PET-OMAD-S (machine-learned potential) run on L12 Pt3Sn (Pm-3m) finished: isotropically averaged linear thermal expansion coefficient (TEC) at room temperature = 10.93 ×10⁻⁶ K⁻¹, Grüneisen parameter at room temperature = 2.673, CP(T = 300 K) = 99.80 J/(mol K), entropy (298.15 K) = 173.20 J/(mol K)
DFT-LDA run on NaCl-type barium monoselenide (BaSe) finished: isotropically averaged linear thermal expansion coefficient (TEC) at room temperature = 12.63 ×10⁻⁶ K⁻¹, Grüneisen parameter at room temperature = 1.417, CP(T = 300 K) = 49.66 J/(mol K), entropy (298.15 K) = 89.44 J/(mol K) [measured: standard entropy 89.6 J/(mol K) (298 K)]
PET-OMAD-S (machine-learned potential) run on rock-salt indium mononitride (InN) finished: isotropically averaged linear thermal expansion coefficient (TEC) at room temperature = 12.65 ×10⁻⁶ K⁻¹, Grüneisen parameter at room temperature = 2.324, CP(T = 300 K) = 43.68 J/(mol K), entropy (298.15 K) = 48.14 J/(mol K) [measured: InN (P63mc): standard entropy 10.4 cal/(mol K) (298.15 K); InN (wurtzite, P63mc): linear thermal expansion coefficient 3.8 10⁻⁶/K (298 K), heat capacity 41.2 J/(mol K) (300 K)]
GGA-PBEsol run on AlB2-type VB2 (P6/mmm) finished: isotropically averaged linear thermal expansion coefficient (TEC) at room temperature = 5.401 ×10⁻⁶ K⁻¹, Grüneisen parameter at room temperature = 1.470, CP(T = 300 K) = 45.63 J/(mol K), entropy (298.15 K) = 30.78 J/(mol K) [measured: linear thermal expansion coefficient 7.6 10⁻⁶/K (300 to 1300 K), heat capacity 46.98 J/(mol K) (AlB2 type), standard entropy 30.12 J/(mol K) (298.15 K)]
PET-OMAD-S (machine-learned potential) run on B1 titanium(IV) carbide (TiC), at 12 GPa finished: isotropically averaged linear thermal expansion coefficient (TEC) at room temperature = 5.365 ×10⁻⁶ K⁻¹, Grüneisen parameter at room temperature = 1.397, CP(T = 300 K) = 33.80 J/(mol K), entropy (298.15 K) = 24.28 J/(mol K) [measured: TiC (B1, Fm-3m) at ambient pressure: standard entropy 24.3 J/(mol K) (298 K); TiC (Fm-3m) at ambient pressure: linear thermal expansion coefficient 7.4 10⁻⁶/K (mean value); TiC (NaCl type, Fm-3m) at ambient pressure: heat capacity 33.8 J/(mol K)]
GGA-PBEsol run on galena (lead monosulfide) (PbS) finished: isotropically averaged linear thermal expansion coefficient (TEC) at room temperature = 19.95 ×10⁻⁶ K⁻¹, Grüneisen parameter at room temperature = 2.303, CP(T = 300 K) = 50.34 J/(mol K), entropy (298.15 K) = 89.60 J/(mol K) [measured: linear thermal expansion coefficient 20.3 10⁻⁶/K (300 K), Grüneisen parameter 2.5 (powder, 300 K, thermodynamic), heat capacity 47.8 J/(mol K) (NaCl type, 300 K), standard entropy 91.2 J/(mol K) (298.15 K, evaluated compilation)]
PET-OMAD-S (machine-learned potential) run on IrRh₃ (Pm3̄m) finished: isotropically averaged linear thermal expansion coefficient (TEC) at room temperature = 7.272 ×10⁻⁶ K⁻¹, Grüneisen parameter at room temperature = 2.263, CP(T = 300 K) = 95.48 J/(mol K), entropy (298.15 K) = 124.04 J/(mol K)
PET-OMAD-S (machine-learned potential) run on LiScAl₆ (Fm3̄m) finished: isotropically averaged linear thermal expansion coefficient (TEC) at room temperature = 15.74 ×10⁻⁶ K⁻¹, Grüneisen parameter at room temperature = 1.518, CP(T = 300 K) = 182.08 J/(mol K), entropy (298.15 K) = 192.32 J/(mol K)